| Compound | Symmetry | System | Functional | Result | measured |
|---|---|---|---|---|---|
| TiSi (titanium monosilicide) | #65 | - | SG4 | near-Fermi-level density of states (DOS, window half-width ≈ 0.2 eV) 0.538 states/eV per atom; mean Fermi speed 4.353 10⁵ m/s | - |
| V₅Au | #65 | - | HISS | near-Fermi-level density of states (DOS, window half-width ≈ 0.2 eV) 0.549 states/eV per atom | - |
| NbW | - | (111)-oriented film, approximately 7 Å thick | hybrid DFT (HSE06) | near-Fermi-level density of states (DOS, window half-width ≈ 0.2 eV) 0.812 states/eV per atom | - |
| Ta₂NbAsP₂ | - | (010)-oriented film, ~15 Å thick ({10-10} of the parent hexagonal lattice), outermost Ta replaced by W | BEEF-vdW | near-Fermi-level density of states (DOS, window half-width ≈ 0.2 eV) 0.538 states/eV per atom | - |
| LaCuO3 | R-3c | - | mBEEF | near-Fermi-level density of states (DOS, window half-width ≈ 0.2 eV) 0.258 states/eV per atom | - |
| W5Cu | C2/m | - | DFT (PBEsol) | near-Fermi-level density of states (DOS, window half-width ≈ 0.2 eV) 0.633 states/eV per atom | - |
| Hf₂V₃Co | #166 | - | SCAN | near-Fermi-level density of states (DOS, window half-width ≈ 0.2 eV) 0.723 states/eV per atom | - |
| WC-type molybdenum mononitride | - | - | DFT (PBEsol) | near-Fermi-level density of states (DOS, window half-width ≈ 0.2 eV) 0.532 states/eV per atom; mean Fermi speed 6.422 10⁵ m/s; modulus of rigidity (Hill average) 186.3 GPa; Hill-averaged Young's modulus 480.1 GPa; C11 651.0 GPa; C12 192.5 GPa | MoN (P63mc): shear modulus 190 GPa (ultrasonic sound velocities) |